SevenNet-0 (machine-learned potential) run on O7 Sb2 Zn2 (C2/m) finished: G_H = 19.84 GPa, VRH Young's modulus = 53.61 GPa, Poisson's ratio (Hill) = 0.351, longitudinal sound velocity v_l (polycrystalline) = 4.209 km/s, polycrystalline shear wave velocity = 2.018 km/s, Debye temperature from elastic constants = 273.5 K
r²SCAN with HSE06 band edges run on Mg3 N4 W1 (Pmn2_1), Mg on the W site (Mg_W) finished: zero-phonon energy for hole capture at a centre of charge -2 = 2.46 eV, Franck–Condon shift for hole capture at charge -2 = 0.52 eV, ⟨ħω⟩ (h⁺ capture, initial q = -2) = 51 meV, lower bound on the electron–phonon coupling strength (Huang–Rhys S) for hole capture at defect charge -2 = 10.2, classical activation barrier to radiationless hole capture at a centre of charge -2 = 1.81 eV, photoluminescence peak energy for radiative recombination of a valence-band hole with the defect in charge state -2 = 1.94 eV
optB88-vdW run on In3Ga2P2Sb3 (R3m), +1% uniaxial strain along [0001] finished: calculated energy band gap = 0.0 eV
r²SCAN run on Cu4 Mn1 Sn1 (F-43m) finished: maximum on-site magnetic moment = 4.25 μB, magnetisation μ_0M = 0.00 T, magnitude of the spin polarization at the Fermi level = 0.00 %, energy of the lowest non-ferromagnetic order relative to the ferromagnetic state = -54 meV per magnetic atom [experimental value: ordered moment = 4.7 μB (for Mn, at 22 K, by neutron diffraction)]
r²SCAN run on filled skutterudite EuRu4Sb12 finished: V_zz(Eu) = 0.00 ×10²¹ V/m², V_zz(Ru) = 5.89 ×10²¹ V/m², EFG asymmetry parameter η at the Ru site = 0.00, magnitude of the Ru quadrupole coupling constant = 65.6 MHz, frequency of the uppermost Ru NQR line = 19.7 MHz, V_zz(Sb) = -18.4 ×10²¹ V/m²
r²SCAN run on Au2 Ba3 Sr2 (C2/m) finished: barium 5d density of states at the Fermi energy per eV per barium atom = 0.82, strontium 4d density of states at the Fermi energy per eV per strontium atom = 0.59, gold 5d density of states at the Fermi energy per eV per gold atom = 0.025
GGA-PBEsol run on Ca1 Pb2 Sr1 Te4 (Imma), Imma order with 62% unlike pairs finished: total-energy difference E − E(ordered P2/m) = -9.154 meV per atom, hole effective mass (harmonic mean over directions) = 0.146 m0
PET-OMat-S (machine-learned potential) run on WIrRh2 (Cmcm) finished: G_H = 159.0 GPa, VRH Young's modulus = 407.5 GPa, maximum zone-centre vibrational frequency of the computational cell = 243.8 cm-1, alloy formation enthalpy from the P63/mmc parent compounds WIr3 and WRh3 = -11.07 meV per atom, Poisson's ratio (Hill) = 0.281, longitudinal sound velocity v_l (polycrystalline) = 5.589 km/s